Computed values

crystal	space group	case	theory	result	expt.
Ba	Im-3m	-	revPBE	density of electronic states g(E) within roughly 0.2 eV on either side of the Fermi level 1.302 states/eV per atom; average v_F 3.519 10⁵ m/s; direction-averaged ω_p 2.582 eV; orientation-averaged ρλ product 28.73 10⁻¹⁶ Ω m²	-
Pd2CuAg5	P4/mmm	(001) surface plane	RPBE	H adsorption energy (RPBE) 0.40 eV	-
LaAu2	Imma	-	r2SCAN+rVV10	volumetric mass density 12.53 g/cc; energy relative to competing phases -46 meV atom⁻¹; atomisation energy per atom 4.81 eV/atom; DOS(E_F) 0.77 per eV per atom	-
Ti4Ta5C8F2	P-3m1	-	r2SCAN+rVV10	volumetric mass density 9.60 g/cc; energy relative to competing phases 28 meV atom⁻¹; atomisation energy per atom 7.82 eV/atom; DOS(E_F) 0.28 per eV per atom	-
palladium(II) chloride	R3m	-	DFT (PBE)	atomic volume 35.1 Å^3/atom	PdCl2 (Pnnm): volume = 23.33 Å³/atom (diffraction)
BaLaY2In4	P4/mmm	-	DFT (PBE)	atomic volume 30.5 Å^3/atom	-
anhydrite-type sodium perchlorate	-	-	DFT (PBE)	magnetization M 0.00 μB per atom	-
ordered Cs0.5Rb0.5O	P63/mmc	-	r2SCAN meta-GGA	volumetric mass density 4.42 g/cc	-